{"formula": "HgCaC4N4S4", "sg": "I-4", "xc": "r²SCAN", "remark": "without LO-TO splitting", "highest zone-center phonon [cm⁻¹]": 2167}
{"formula": "Zn2GeO4", "sg": "R-3", "xc": "r²SCAN", "remark": "without LO-TO splitting", "highest zone-center phonon [cm⁻¹]": 797, "experiment": "highest zone-centre phonon 802 cm⁻¹ (micro-Raman)"}
{"formula": "LaNi2PN", "sg": "Cmcm", "xc": "r²SCAN", "remark": "without LO-TO splitting", "highest zone-center phonon [cm⁻¹]": 491}
{"formula": "TaSbO5", "sg": "P4/n", "xc": "r2SCAN+D3(BJ)", "remark": "without LO-TO splitting", "highest zone-center phonon [cm⁻¹]": 913}
{"formula": "hcp Cd", "case": "-0.75% strain applied along the [11-20] axis", "xc": "GGA-PBEsol", "remark": "without LO-TO splitting", "highest zone-center phonon [cm⁻¹]": 116}
{"formula": "YMgAlS4", "sg": "Imma", "xc": "r²SCAN", "remark": "without LO-TO splitting", "highest zone-center phonon [cm⁻¹]": 392}
{"formula": "NiPtF6", "sg": "P-31c", "xc": "r2SCAN+U", "remark": "without LO-TO splitting", "highest zone-center phonon [cm⁻¹]": 640}
{"formula": "InGa3N3Sb", "sg": "P3m1", "xc": "GGA-PBEsol", "remark": "without LO-TO splitting", "highest zone-center phonon [cm⁻¹]": 662}
{"formula": "W3MoSe4S4", "sg": "P3m1", "xc": "r2SCAN+rVV10", "remark": "without LO-TO splitting", "highest zone-center phonon [cm⁻¹]": 431}
{"formula": "YF3", "sg": "P63/m", "xc": "r²SCAN", "remark": "without LO-TO splitting", "highest zone-center phonon [cm⁻¹]": 470, "experiment": "YF3 (Pnma): highest zone-centre phonon 514 cm⁻¹ (295 K, polarized Raman)"}
{"formula": "VFeCoPd", "sg": "Pmmm", "xc": "PET-OMat-S (machine-learned potential)", "remark": "without LO-TO splitting", "highest zone-center phonon [cm⁻¹]": 249}
{"formula": "ordered Mg0.25Cd0.75Te", "sg": "P3m1", "case": "under uniaxial strain of +2% in the [1-100] direction, other dimensions fixed", "xc": "HSE", "remark": "without LO-TO splitting", "highest zone-center phonon [cm⁻¹]": 252}
{"formula": "KNiPO4·H2O", "sg": "Pmn21", "xc": "r2SCAN+U", "remark": "without LO-TO splitting", "highest zone-center phonon [cm⁻¹]": 3545}
{"formula": "Ti2Cr2C3", "sg": "C2/m", "xc": "r²SCAN", "remark": "without LO-TO splitting", "highest zone-center phonon [cm⁻¹]": 760}
{"formula": "Y2PtTe", "sg": "R3m", "xc": "PET-OMat-S (machine-learned potential)", "remark": "without LO-TO splitting", "highest zone-center phonon [cm⁻¹]": 183}
{"formula": "TiSnS2Se2", "sg": "Pm", "case": "at p = 6 GPa", "xc": "rVV10", "remark": "without LO-TO splitting", "highest zone-center phonon [cm⁻¹]": 326}
{"formula": "Bi2SbS4", "sg": "Imma", "xc": "LDA", "remark": "doubtful: it relaxed to a cell whose proportions differ from the given one's by over 8%; without LO-TO splitting", "highest zone-center phonon [cm⁻¹]": 270}
{"formula": "ordered Ga0.5Al0.5N", "sg": "P4/mmm", "case": "-1.5% strain applied along the [100] axis", "xc": "GGA-PBEsol", "remark": "without LO-TO splitting", "highest zone-center phonon [cm⁻¹]": 633}
{"formula": "YWN3", "sg": "C2/c", "xc": "r²SCAN", "remark": "without LO-TO splitting", "highest zone-center phonon [cm⁻¹]": 1047}
{"formula": "L10 MnGa", "sg": "P4/mmm", "xc": "r²SCAN", "remark": "without LO-TO splitting", "highest zone-center phonon [cm⁻¹]": 228}
{"formula": "SrFeSbO5", "sg": "C2/c", "xc": "r2SCAN+U", "remark": "without LO-TO splitting", "highest zone-center phonon [cm⁻¹]": 813}
{"formula": "AuAsO3", "sg": "C2/m", "xc": "r²SCAN", "remark": "without LO-TO splitting", "highest zone-center phonon [cm⁻¹]": 749}
{"formula": "Zr2VMo3N6", "sg": "P312", "xc": "GGA-PBEsol", "remark": "without LO-TO splitting", "highest zone-center phonon [cm⁻¹]": 635}
{"formula": "BaTiO3", "sg": "C2221", "xc": "r²SCAN", "remark": "without LO-TO splitting", "highest zone-center phonon [cm⁻¹]": 790, "experiment": "BaTiO3 (P4mm): highest zone-centre phonon 519 cm⁻¹ (polycrystal, Raman)"}